Simulation summary

Compound	Space group	Case	Method	Remark	Result	lab value
MgCu2In	-	(110) film, about 11 Å thick	DFT (PBEsol)	-	mean density of states in a window of roughly ±0.2 eV centred on EF 0.296 states/eV per atom	-
amorphous Ge44Te24S18Se14	-	-	r²SCAN with HSE06's shift	a learned potential made the glass	n at 1550 nm 3.550	-
cesium copper zirconium sulfide (CsCuZrS3)	Cmcm	-	DFT-LDA	-	calculated minimum direct band gap 0.49 eV	band gap 1.42 eV (diffuse reflectance)
Ga1.5Al0.5Se3	Cc	randomly substituted solid solution	HSE06 hybrid DFT	-	calculated energy band gap 2.30 eV	-
Li2GeSe2Te	Imm2	-	DFT (PBEsol)	-	lowest zone-center optical phonon frequency (negative if imaginary) 48.39 cm^-1	-
intermetallic BaAg2Sn3	P6/mmm	-	MACE-MPA-0 (machine-learned potential)	-	lowest zone-center optical phonon frequency (negative if imaginary) 16.05 cm^-1	-
ordered W0.5Mo0.5O3	R-3	-	r²SCAN+U	-	calculated minimum direct band gap 1.13 eV	-
calcium indium phosphide (Ca3InP3)	Pnma	In antisite on the P site (InP), site 4c at 0.05 0.25 0.37, in the growth that favours it most	r²SCAN with HSE06 band edges	-	defect formation energy at the valence band maximum (q = +4) 1.83 eV; defect formation energy at the valence band maximum (q = +3) 1.78 eV; defect formation energy at the valence band maximum (q = +2) 1.68 eV; defect formation energy at the valence band maximum (q = +1) 1.73 eV; defect formation energy at the valence band maximum (q = 0) 2.08 eV; defect formation energy at the valence band maximum (q = -1) 2.74 eV	-
VTiMnSe2S2(010) surface	Cm	VTiMnSe2S2-terminated, with VTiMnSe2S2 beneath, from the bulk band edges	HSE06 hybrid DFT	-	conduction band minimum below the vacuum level 4.87 eV	-
rubidium magnesium phosphide (RbMgP)	P4/nmm	at 600 K	r²SCAN+rVV10	-	κL along a in a single 100 nm grain 2.0 W/m·K; lattice thermal conductivity κL of an individual 100 nm crystallite along the b axis 2.0 W/m·K; lattice thermal conductivity κL of an individual 100 nm crystallite along the c axis 0.62 W/m·K	-
cubic Ba3SnO(110)/hexagonal V2AlC(0001) junction, fit 2	-	-	r²SCAN+rVV10	-	separation work 1.33 J m⁻²; shortest nearest-neighbour distance across the interface 2.69 Å; ΔΦ (film relative to the substrate) -3.09 eV	-
barium ruthenium oxide (BaRu6O12)	P4/n	-	r2SCAN meta-GGA	-	elastic modulus c16 -18.9 GPa	-
HfNbN2	Pmma	-	HSE06 hybrid DFT	-	lowest zone-center optical phonon frequency (negative if imaginary) 132.8 cm^-1	-
intermetallic CaPdGa4	Pmma	-	r2SCAN meta-GGA	-	abs(CQ) for Pd 32.3 MHz; frequency of the uppermost Pd NQR line 8.91 MHz	-
iridium osmium oxide (IrOsO4)	I41md	-	r2SCAN meta-GGA	-	shear modulus μ 109 GPa; Young's modulus 293 GPa	-
cerium copper phosphide (CeCu2P2)	P-3m1	-	HSE06 hybrid DFT	-	calculated energy band gap 0.93 eV	-